Q: What does r²SCAN give for Ga5As2PS3 (Pmm2)?
A: The electronic permittivity is 7.62, the lowest optical vibration at Γ is 54 cm⁻¹ and the highest vibration at Γ, with the longitudinal shift is 435 cm⁻¹.

Task: estimate the r²SCAN result for chalcopyrite ZnGeAs2.
Answer: electronic permittivity 13.32

Q: What does r²SCAN give for Po3TeO9 (#148)?
A: The electronic permittivity is 5.50.

Q: What does r²SCAN give for BaTiGe3O9 (P-6c2)?
A: The electronic permittivity is 3.42, the lowest optical vibration at Γ is 57 cm⁻¹, the highest vibration at Γ, with the longitudinal shift is 934 cm⁻¹ and the mean frequency of the polar vibrations is 121 cm⁻¹.

Task: estimate the HSE result for LuTiNbO6 (#146).
Answer: electronic permittivity 4.66, lowest optical vibration at Γ 148 cm⁻¹ and highest vibration at Γ, with the longitudinal shift 896 cm⁻¹

Task: estimate the r²SCAN result for KNaB2O4 (#155).
Answer: electronic permittivity 2.34, lowest optical vibration -79 cm⁻¹ and highest vibration at Γ, with the longitudinal shift 1574 cm⁻¹

Task: estimate the r²SCAN result for WPo3O9 (#173).
Answer: electronic permittivity 6.68

Task: estimate the r²SCAN result for NbS2ICl (#2).
Answer: electronic permittivity 5.64

Q: What does r²SCAN give for Li4CoAl3O8 (#166)?
A: The electronic permittivity is 3.48, the lowest optical vibration at Γ is 250 cm⁻¹, the highest vibration at Γ, with the longitudinal shift is 807 cm⁻¹ and the mean frequency of the polar vibrations is 351 cm⁻¹.

Q: What does r²SCAN give for KTaOF4 (Immm)?
A: The electronic permittivity is 2.26, the lowest optical vibration is -83 cm⁻¹, the highest vibration at Γ, with the longitudinal shift is 827 cm⁻¹, the largest principal refractive index is 1.69 and the largest principal Born charge of Ta is 9.62 e.

Task: estimate the r²SCAN result for NaTbSi2O6 (P-1).
Answer: electronic permittivity 2.59, lowest optical vibration 42 cm⁻¹, highest vibration at Γ, with the longitudinal shift 1137 cm⁻¹ and width of negative permittivity between 770 and 1250 cm⁻¹ 40 cm⁻¹

Task: estimate the r²SCAN result for akimotoite (MgSiO3) (R-3).
Answer: electronic permittivity 3.00, lowest optical vibration at Γ 289 cm⁻¹ and highest vibration at Γ, with the longitudinal shift 949 cm⁻¹
Experimentally, MgSiO3 (Pbca) has an electronic permittivity of 2.69 (along b, 60 K, polarised infrared reflectance).

Task: estimate the r²SCAN result for B1 LiF.
Answer: electronic permittivity 1.99, lowest optical vibration at Γ 319 cm⁻¹, highest vibration at Γ, with the longitudinal shift 659 cm⁻¹ and mean frequency of the polar vibrations 319 cm⁻¹
As measured, it has an electronic permittivity of 1.9 (table mostly at 300 K).

Q: What does r²SCAN give for Sn3SeS2 (#14)?
A: The electronic permittivity is 11.82, the lowest optical vibration at Γ is 36 cm⁻¹ and the highest vibration at Γ, with the longitudinal shift is 278 cm⁻¹.

Task: estimate the r²SCAN result for Na2Pb2O3 (#155).
Answer: electronic permittivity 4.75, lowest optical vibration -126 cm⁻¹ and highest vibration at Γ, with the longitudinal shift 630 cm⁻¹

Task: estimate the r²SCAN result for KHg(CN)2I (#63).
Answer: electronic permittivity 3.38